Calculated properties

LaMgInSe3 (space group Cmcm) / r2SCAN+rVV10 / energy above the ground-state hull: 161 meV/atom / energy of cohesion: 4.22 eV/atom / density: 4.83 g/cm³
Ag2BeGeO4 (space group I-4) / DFT-r2SCAN / energy above the ground-state hull: 19 meV/atom / energy of cohesion: 4.57 eV/atom / density: 6.37 g/cm³
C19H12F5NO2S (space group P-1) / r2SCAN+rVV10 / energy above the ground-state hull: 338 meV/atom / energy of cohesion: 5.14 eV/atom / density: 1.70 g/cm³
CsKTiSeS2 (space group C2/m) / r2SCAN+rVV10 / energy above the ground-state hull: 41 meV/atom / energy of cohesion: 4.14 eV/atom / density: 3.11 g/cm³
Rb3FeCl5 (space group I422) / r2SCAN+U+rVV10 / energy above the ground-state hull: 15 meV/atom / density: 3.05 g/cm³
miguelromeroite (Mn5(HAsO4)2(AsO4)2·4H2O) / r2SCAN+U / energy above the ground-state hull: 0.0 meV/atom / density: 3.66 g/cm³; vs observed: density 3.72 g/cm³ (villyaellenite, calculated from X-ray cell)
Fr2TlAsCl6 (space group Fm-3m) / r2SCAN+rVV10 / energy above the ground-state hull: 20 meV/atom / density: 4.79 g/cm³ / formation enthalpy with spin-orbit coupling: -1.537 eV/atom
Ag3SBr (space group Cmcm) / DFT-r2SCAN / energy above the ground-state hull: 33 meV/atom / energy of cohesion: 2.80 eV/atom / density: 6.42 g/cm³
AgNpO2(SeO3) (space group P-1) / DFT-r2SCAN (remark: One compound that might be among its lowest competing phases, Np3O4(SeO3)3 (from the Materials Project, space group Pbca, with 152 atoms in its primitive cell), went uncalculated, so the energy above the hull may be too low) / energy above the ground-state hull: 0.0 meV/atom
HfNbO4 (space group Cmmm) / DFT-r2SCAN / energy above the ground-state hull: 97 meV/atom / energy of cohesion: 7.23 eV/atom / density: 7.56 g/cm³ / formation enthalpy with spin-orbit coupling: -3.198 eV/atom
Ba(BrO3)2·H2O (space group C2/c) / DFT-r2SCAN / energy above the ground-state hull: 98 meV/atom / energy of cohesion: 3.26 eV/atom / density: 3.95 g/cm³; vs observed: density 3.99 g/cm³ (printed as specific gravity)
FeSn2V3(PO4)6 (space group P1) / r2SCAN+U / energy above the ground-state hull: 58 meV/atom / density: 3.64 g/cm³ / formation enthalpy with spin-orbit coupling: -2.348 eV/atom
Rb2WO2F4 (space group C2/m) / DFT-r2SCAN / energy above the ground-state hull: 134 meV/atom / energy of cohesion: 4.83 eV/atom / density: 5.11 g/cm³ / formation enthalpy with spin-orbit coupling: -2.751 eV/atom
Ba2AlTaO6 (space group R-3m) / DFT-r2SCAN / energy above the ground-state hull: 28 meV/atom / energy of cohesion: 6.54 eV/atom / density: 7.14 g/cm³ / formation enthalpy with spin-orbit coupling: -3.269 eV/atom
Tl2VBr4F2 (space group I4/mmm) / r2SCAN+U+rVV10 / energy above the ground-state hull: 51 meV/atom / density: 5.79 g/cm³ / formation enthalpy with spin-orbit coupling: -1.468 eV/atom
Hg2Ni2OF6 (space group Fd-3m) / r2SCAN+U / energy above the ground-state hull: 0.0 meV/atom / density: 7.74 g/cm³ / formation enthalpy with spin-orbit coupling: -1.832 eV/atom
Ce2MnO2S2 (space group C2/m) / DFT-r2SCAN / energy above the ground-state hull: 55 meV/atom / energy of cohesion: 5.94 eV/atom / density: 5.55 g/cm³
EuFe2(SeO3)4 (space group P2/m) / r2SCAN+U / energy above the ground-state hull: 19 meV/atom / density: 4.78 g/cm³
LiNdBe2H8 (space group P-3) / DFT-r2SCAN (remark: 4f levels left out) / energy above the ground-state hull: 10 meV/atom / density: 2.60 g/cm³
Mn2VO6 (space group P4_2/mnm) / r2SCAN+U / energy above the ground-state hull: 16 meV/atom / density: 4.99 g/cm³
TlAgTe (space group Pnma) / r2SCAN+rVV10 / energy above the ground-state hull: 0.0 meV/atom / energy of cohesion: 2.92 eV/atom / density: 8.79 g/cm³ / formation enthalpy with spin-orbit coupling: -0.198 eV/atom; vs observed: formation enthalpy -62.8 kJ/mol (298 K, EMF)
CaBiO2At (space group I4mm) / DFT-r2SCAN / energy above the ground-state hull: 0.0 meV/atom / density: 7.31 g/cm³ / formation enthalpy with spin-orbit coupling: -1.775 eV/atom
CsLu2Cu3Se5 (space group Cmcm) / DFT-r2SCAN / energy above the ground-state hull: 14 meV/atom / energy of cohesion: 4.32 eV/atom / density: 6.99 g/cm³
Rb2GeBr2Cl4 (space group I4/mmm) / r2SCAN+rVV10 / energy above the ground-state hull: 6 meV/atom / energy of cohesion: 3.10 eV/atom / density: 3.59 g/cm³
C18H12N2NiS2 (space group P2_1/c) / r2SCAN+rVV10 / energy above the ground-state hull: 180 meV/atom / energy of cohesion: 5.36 eV/atom / density: 1.86 g/cm³
Cs2V4O9 (space group P4_2/m) / r2SCAN+U / energy above the ground-state hull: 0.0 meV/atom / density: 4.06 g/cm³
KCaPdF6 (space group Imma) / DFT-r2SCAN / energy above the ground-state hull: 62 meV/atom / energy of cohesion: 4.12 eV/atom / density: 3.54 g/cm³
Cs2Zn(SO4)2·6H2O (space group P21/c) / DFT-r2SCAN / energy above the ground-state hull: 0.0 meV/atom / energy of cohesion: 3.86 eV/atom / density: 2.90 g/cm³; vs observed: density 2.8753 g/cm³ (293 K)
C6H14O (space group C2/m) / r2SCAN+rVV10 / energy above the ground-state hull: 78 meV/atom / energy of cohesion: 4.15 eV/atom / density: 1.06 g/cm³
RbTl2PuI6 (space group R3) / r2SCAN+U / energy above the ground-state hull: 22 meV/atom / density: 4.98 g/cm³
CaSiO3 (space group P2_1/m) / DFT-r2SCAN / energy above the ground-state hull: 56 meV/atom / energy of cohesion: 6.28 eV/atom / density: 2.94 g/cm³; vs observed: CaSiO3 (phase not stated): density 2.92 g/cm³
alpha-BiAsO4 / DFT-r2SCAN / energy above the ground-state hull: 0.0 meV/atom / energy of cohesion: 4.18 eV/atom / density: 7.14 g/cm³ / formation enthalpy with spin-orbit coupling: -1.335 eV/atom; vs observed: density 7.14 g/cm³ (monoclinic, 298 K); BiAsO4 (phase not stated): formation enthalpy -795.21 kJ/mol (298.15 K)